Simulation summary

formula; space group; system; method; remark; result; measured
cubic TiCo2Sn; Fm-3m; using the HfCo2Sn cell parameters; PBEsol+DMFT; -; Sommerfeld coefficient γ 34.576 mJ/(mol K²); -
WC-type vanadium(III) nitride (VN); -; -; r²SCAN, harmonic; -; "ratio of upper to lower edge energy of the lowest-energy phonon gap with the r2SCAN meta-GGA (taken as 1 if gapless) 1; r2SCAN-calculated energy of zero-point motion 88.9 meV atom⁻¹; phonon entropy at 298 K calculated with r2SCAN 21.0 J/(mol K)"; VN (Fm-3m): standard entropy 8.9 cal/(mol K) (298 K, nonstoichiometric compound)
hexagonal Hf5NiSb3; P63/mcm; -; DFT (r2SCAN); -; "convex hull distance ΔE_hull 11 meV atom⁻¹; atomisation energy per atom 5.48 eV per atom; Fermi-level density of states 0.60 per eV per atom; unrenormalized Sommerfeld coefficient γ_0 12.69 mJ/(mol K²); theoretical density 12.17 g/cm³; E_form (SOC) -0.583 eV per atom"; -
hexagonal Ti3Co13; P-6m2; -; PBEsol+DMFT; -; Sommerfeld coefficient γ 109.44 mJ/(mol K²); -
hexagonal Ti2VS3; P6322; -; PBEsol+DMFT; -; Sommerfeld coefficient γ 11.178 mJ/(mol K²); -
Au9In4 with Sn on 5 of 16 In sites; -; -; DFT (r2SCAN); it fails the test of stability; "ΔV/V on formation from the elements -2.29 %; energy of formation ΔE_f -0.1231 eV/atom; ΔE vs. competing phases 0.0342 eV/atom"; -
CoNi3Cu2; P3m1; -1.2% uniaxial strain along [11-20]; PBEsol+DMFT; -; Sommerfeld coefficient γ 55.248 mJ/(mol K²); -
AlB2-type chromium diboride (CrB2); P6/mmm; -; PBEsol+DMFT; -; Sommerfeld coefficient γ 13.209 mJ/(mol K²); Sommerfeld coefficient 13.59 mJ/(mol K²)
HfCo2Sn2; Pmmn; -; DFT (r2SCAN); -; "convex hull distance ΔE_hull 92 meV atom⁻¹; atomisation energy per atom 4.69 eV per atom; Fermi-level density of states 0.27 per eV per atom; unrenormalized Sommerfeld coefficient γ_0 3.25 mJ/(mol K²); theoretical density 10.17 g/cm³; E_form (SOC) -0.220 eV per atom"; -
amorphous Fe-B-Co (33 at.% B and 28 at.% Co, balance Fe); -; -; DFT (r2SCAN); a learned potential made the glass; "phonon entropy at 300 K 2.62 k_B per atom; energy of zero-point motion 57.9 meV atom⁻¹"; -
CuGa2 with 1/7 of the Cu sublattice occupied by Co; -; -; DFT (r2SCAN); -; "ΔV/V on formation from the elements -9.38 %; energy of formation ΔE_f -0.0933 eV/atom; ΔE vs. competing phases 0.0089 eV/atom"; -
tetragonal SrIr2Al2; I4/mmm; -; DFT (r2SCAN); -; "convex hull distance ΔE_hull 82 meV atom⁻¹; atomisation energy per atom 5.39 eV per atom; Fermi-level density of states 0.43 per eV per atom; unrenormalized Sommerfeld coefficient γ_0 5.10 mJ/(mol K²); theoretical density 9.18 g/cm³; E_form (SOC) -0.727 eV per atom"; -
Sc4W2Ge3C3; C2/c; -; DFT (r2SCAN); -; "convex hull distance ΔE_hull 0.0 meV atom⁻¹; atomisation energy per atom 6.20 eV per atom; Fermi-level density of states 0.29 per eV per atom; unrenormalized Sommerfeld coefficient γ_0 8.2 mJ/(mol K²); theoretical density 7.42 g/cm³; E_form (SOC) -0.647 eV per atom"; -
trigonal SrMgPt2Si2; P-3m1; -; DFT (r2SCAN); -; "convex hull distance ΔE_hull 33 meV atom⁻¹; atomisation energy per atom 4.94 eV per atom; Fermi-level density of states 0.35 per eV per atom; unrenormalized Sommerfeld coefficient γ_0 4.92 mJ/(mol K²); theoretical density 8.04 g/cm³; E_form (SOC) -0.887 eV per atom"; -
rhombohedral IrCo; R-3m; -; PBEsol+DMFT; -; Sommerfeld coefficient γ 18.486 mJ/(mol K²); -
monoclinic CuNb4Te2Se6; C2/m; -; r²SCAN+rVV10; -; "convex hull distance ΔE_hull 42 meV atom⁻¹; atomisation energy per atom 4.84 eV per atom; Fermi-level density of states 0.45 per eV per atom; unrenormalized Sommerfeld coefficient γ_0 13.9 mJ/(mol K²); theoretical density 6.76 g/cm³; E_form (SOC) -0.809 eV per atom"; -
YAlO3; Pnma; -; DFT (r2SCAN); -; "average atomic volume at 300 K 10.29 Å³ per atom; density at 300 K 5.29 g/cm³; static bulk modulus 209 GPa; incompressibility at 0 K 203 GPa; incompressibility at 300 K 201 GPa; heat capacity at constant pressure (T = 300 K) 91.5 J/(mol K)"; "density 5.35 g/cm³ (orthorhombic perovskite), bulk modulus 192 GPa (isothermal equation of state from diffraction to 8.8 GPa), heat capacity 91.3 J/(mol K) (298 K, quoted from Aggarwal et al.); YAlO3 (P63/mmc): volume 12.34 Å³/atom (diffraction)"
trigonal MoTiSi3C5; P3m1; -; PBEsol+DMFT; -; Sommerfeld coefficient γ 7.03 mJ/(mol K²); -
orthorhombic ZrTi5Rh6; Cmmm; -; DFT (r2SCAN); -; "convex hull distance ΔE_hull 31 meV atom⁻¹; atomisation energy per atom 5.95 eV per atom; Fermi-level density of states 0.78 per eV per atom; unrenormalized Sommerfeld coefficient γ_0 22.0 mJ/(mol K²); theoretical density 8.57 g/cm³"; -
orthorhombic Cu3RhF8; C222; -; DFT (r2SCAN); -; "convex hull distance ΔE_hull 128 meV atom⁻¹; atomisation energy per atom 3.66 eV per atom; Fermi-level density of states 0.23 per eV per atom; unrenormalized Sommerfeld coefficient γ_0 6.6 mJ/(mol K²); theoretical density 4.72 g/cm³"; -
Y6P5; C2/m; -; DFT (r2SCAN); -; "convex hull distance ΔE_hull 0.0 meV atom⁻¹; atomisation energy per atom 5.50 eV per atom; Fermi-level density of states 0.24 per eV per atom; unrenormalized Sommerfeld coefficient γ_0 6.2 mJ/(mol K²); theoretical density 4.24 g/cm³"; -
Ca4PtGa; C2/c; -; DFT (r2SCAN); -; "convex hull distance ΔE_hull 62 meV atom⁻¹; atomisation energy per atom 3.37 eV per atom; Fermi-level density of states 0.62 per eV per atom; unrenormalized Sommerfeld coefficient γ_0 8.76 mJ/(mol K²); theoretical density 3.97 g/cm³; E_form (SOC) -0.544 eV per atom"; -
monoclinic La6Au2CN; P21/c; -; DFT (r2SCAN); -; "convex hull distance ΔE_hull 15 meV atom⁻¹; atomisation energy per atom 5.04 eV per atom; Fermi-level density of states 0.75 per eV per atom; unrenormalized Sommerfeld coefficient γ_0 17.7 mJ/(mol K²); theoretical density 7.93 g/cm³; E_form (SOC) -0.769 eV per atom"; -
trigonal ScZrCu2Sn2; P3m1; -; DFT (r2SCAN); -; "convex hull distance ΔE_hull 20 meV atom⁻¹; atomisation energy per atom 4.50 eV per atom; Fermi-level density of states 0.43 per eV per atom; unrenormalized Sommerfeld coefficient γ_0 6.12 mJ/(mol K²); theoretical density 7.33 g/cm³; E_form (SOC) -0.500 eV per atom"; -